Measured properties

- Co2TeO3F2 (Pnma, Z = 4, 293 K, diffraction): unit cell volume (measured) 398.9 Å³, or 12.46 Å³ per atom
- ZrO (Fm-3m, 8 atoms per cell, diffraction): unit cell volume (measured) 98.61 Å³, or 12.33 Å³ per atom
- Ni2SbTe2 (P63/mmc, Z = 2, diffraction): unit cell volume (measured) 206.3 Å³, or 20.63 Å³ per atom
- Mn3B7BrO13 (Pca21, 96 atoms per cell, diffraction): unit cell volume (measured) 931.6 Å³, or 9.70 Å³ per atom
- CuZn (CsCl type, Pm-3m, 2 atoms per cell): unit cell volume (measured) 25.54 Å³, or 12.77 Å³ per atom
- MgIn2S4 (spinel, Fd-3m, 56 atoms per cell): unit cell volume (measured) 1221 Å³, or 21.80 Å³ per atom
- NaMgF3 (cubic perovskite, Pm-3m, 5 atoms per cell, above 900 C): unit cell volume (measured) 62.1 Å³, or 12.42 Å³ per atom
- Cs2NaEuCl6 (Fm-3m, Z = 4, X-ray powder diffraction): unit cell volume (measured) 1263 Å³, or 31.58 Å³ per atom
- H3C3NO (P212121, 64 atoms per cell, 298 K, diffraction): unit cell volume (measured) 644.4 Å³, or 10.07 Å³ per atom
- Nb2CrB2 (P4/mbm, 10 atoms per cell, powder, experimental cell quoted from ICSD 613529): unit cell volume (measured) 113.7 Å³, or 11.37 Å³ per atom
- Rb (bcc, Im-3m, 2 atoms per cell): unit cell volume (measured) 176.6 Å³, or 88.28 Å³ per atom
- YPd5Al2 (tetragonal ZrNi2Al5-type, I4/mmm, 16 atoms per cell, powder, X-ray diffraction): unit cell volume (measured) 251.8 Å³, or 15.74 Å³ per atom
- Er2MoO6 (C2/c, Z = 8, diffraction): unit cell volume (measured) 906 Å³, or 12.58 Å³ per atom
- NaNiBP2O11 (P6122, 96 atoms per cell, 198 K, diffraction): unit cell volume (measured) 1201 Å³, or 12.51 Å³ per atom
- Na2LuC2O6F (C2/c, Z = 8, 293 K, diffraction): unit cell volume (measured) 1203 Å³, or 12.53 Å³ per atom
- BaMnO3 (P63/mmc, Z = 2, diffraction): unit cell volume (measured) 135.4 Å³, or 13.54 Å³ per atom